Simulation summary

| Formula | Space group | Case | Theory | Remark | Result | lab value |
|---|---|---|---|---|---|---|
| ThAgCsSe3 | Cmcm | - | r2SCAN+rVV10 | - | computed VBM–CBM gap 2.38 eV | - |
| CuTcO4 | Cmcm | - | r2SCAN | - | distance to the convex hull 0.0 meV/atom; cohesive energy Ec 4.87 eV per atom; density 4.79 g cm⁻³ | - |
| Co4WNb5 | P4/mmm | +1.5% uniaxial strain along [001] | r2SCAN | - | average strain perpendicular to the loading direction -0.451 % | - |
| Zn5MoTi6 | Cmmm | - | r2SCAN | - | bulk modulus 132 GPa | - |
| Mn3ZnO7 | R-3 | - | r2SCAN+U+rVV10 | - | saturation magnetization 0.91 T | - |
| Ru3Hf3GeSi2 | P-62m | - | r2SCAN | - | bulk modulus 210 GPa | - |
| SnGa3Rh4Sr2 | P-4m2 | - | r2SCAN | - | Sn 5s orbital occupancy per atom 1.4; EF-referenced center of mass of the occupied Sn 5s partial DOS -7.91 eV; Sn 5p orbital occupancy per atom 2.6; EF-referenced center of mass of the occupied Sn 5p partial DOS -3.37 eV | - |
| CrRaF6 | C2/m | - | r2SCAN+U | - | hole effective density of states (Nv) at room temperature 2.9e+20 per cm³; VB1–VB2 splitting in the spin channel of the VBM 0.04 eV; depth of the opposite-spin valence-band top below the VBM 1.27 eV | - |
| Sm2Li2Ge3 | Cmcm | - | r2SCAN | - | electrical resistivity along the a axis at room temperature 51 micro-ohm cm; ρb(300 K) 140 micro-ohm cm; resistivity ρc at room temperature 55 micro-ohm cm | - |
| MnKSbI6 | P312 | neutral iodine vacancy (V_{I}), 27-atom cell | HSEsol | - | computed HOMO-LUMO gap 1.403 eV; net spin magnetic moment per cell 16 μ_B; largest local spin magnetic moment μ_spin 4.515 μ_B | - |
| Cu3Ni2 | Immm | -1% biaxial strain in the (100) plane | HSE06 | - | near-Fermi-level density of states (DOS, window half-width ≈ 0.2 eV) 0.276 states/eV per atom; largest local spin magnetic moment μ_spin 0.900 μ_B | - |
| trigonal GeO2(10-10)/body-centered cubic Nb(110) stack | - | - | r2SCAN+rVV10 | an idealized interface; this method failed its lab check | reciprocal of the frozen-ion interface capacitance per unit area -3.4 m²/F; clamped-ion equivalent oxide thickness change ΔEOT -1.2 Å | - |
| PbCrF6 | R-3 | on the lattice of CaCrF6 | PBEsol | - | lowest zone-centre optic mode frequency (negative when imaginary) 82.21 cm^-1 | - |
| AlPtSm | Pnma | - | r2SCAN | - | plasma frequency ωp 3.3 eV; vF,rms 0.38 ×10⁶ m/s; D(EF) including both spins 0.60 per eV per atom; dimensionless electron–phonon coupling (EPC) strength λ 0.55; electron–phonon transport coupling constant λtr 0.54; phonon energy ħω where cumulative λtr(ω) reaches λtr/2 11 meV | - |
| Ta3Ga2 | P4/mbm | - | HSE06 + SOC | - | intrinsic σ/τ at room temperature 310 ×10¹⁸ per Ω m s; intrinsic σ/τ at 600 K 300 ×10¹⁸ per Ω m s; intrinsic σ/τ at 900 K 300 ×10¹⁸ per Ω m s | - |
| RhI3 | R-3 | - | r2SCAN+rVV10 shifted to the HSE06 gap | - | zero-frequency electronic refractive index 2.87; clamped-ion dielectric permittivity ε(∞) 8.26; n(589 nm) 3.74; long-wavelength birefringence 0.189; birefringence (λ = 589 nm) 0.356; optical absorption edge at 1 μm⁻¹ (direct transitions only) 2.14 eV | - |
| UCeK2S4 | P2/m | - | r2SCAN+rVV10 | - | saturation magnetization 0.21 T; spin polarization P at the Fermi energy 100 % | - |
| RbSr2Y2Ge2O12As | I41/acd | - | HSE06 | - | computed VBM–CBM gap 4.92 eV | - |
| Pt3Rb | Pmmn | - | r2SCAN | - | real part of the dielectric function at 633 nm -9.5; imaginary part of the dielectric function at 633 nm 9.7 | - |
| RuNbAs | Pnma | - | r2SCAN | - | CIE 1976 lightness 80; redness (a*) -1; b* value 2; CIE 1976 a,b chroma 2 | - |
| MoWO3 | R3c | - | r2SCAN+U | - | volume per atom 12.0 Å³/atom | - |
| ZnRh2V | Pmmm | - | r2SCAN | - | bulk modulus 216 GPa | - |
| Ta12O33P | C2 | - | r2SCAN | - | net spin moment with SOC 0.84 μB per formula unit | - |
| Au8Pt2Mg | C2/m | - | r2SCAN | - | Bader volume averaged over Mg sites 5.5 Å³; Bader volume averaged over Pt sites 17.1 Å³; Bader volume averaged over Au sites 18.3 Å³ | - |
| BaNi4Si12 | Im-3 | - | r2SCAN | - | CIE 1976 lightness 80; redness (a*) 3; b* value -3; CIE 1976 a,b chroma 4 | - |
| C6H5FN2O2 | P21/c | - | r2SCAN+rVV10 | - | volume per atom 9.2 Å³/atom | volume = 9.74 Å³/atom (120 K, diffraction) |
| Ga2MnBr6Cl2 | C2/m | - | r2SCAN+U+rVV10 | - | absolute value of eQV_zz/h at the gallium nucleus 18.0 MHz; frequency of the uppermost Ga NQR line 9.04 MHz; EFG tensor eigenvalue Vzz for Cl 16.9 ×10²¹ V/m²; EFG asymmetry parameter η at the Cl site 0.32; absolute value of eQV_zz/h at the chlorine nucleus 33.4 MHz; frequency of the uppermost Cl NQR line 17.0 MHz | - |
| SrAu2Ga2 | P4/nmm | - | r2SCAN | - | superconducting gap parameter Δ 0.23 meV; relative width of the superconducting gap distribution 28 %; superconducting London penetration depth 49 nm; superconducting coherence length 410 nm; γ (with electron-phonon mass enhancement) 7.9 mJ/(K² mol of formula units); D(EF) including both spins 0.40 per eV per atom | - |
| RbPaN2 | R-3m | - | r2SCAN | - | formation energy -1.36 eV per atom | - |
| NaCe3GeS7 | P63 | - | r2SCAN | - | electron effective mass 26.00 m₀ | - |
| Sc4HgAs4S | R3m | - | r2SCAN | - | electron effective mass 0.43 m₀ | - |
| Ru4Hf3Er | Im-3m | - | r2SCAN | - | formation energy -0.76 eV per atom | - |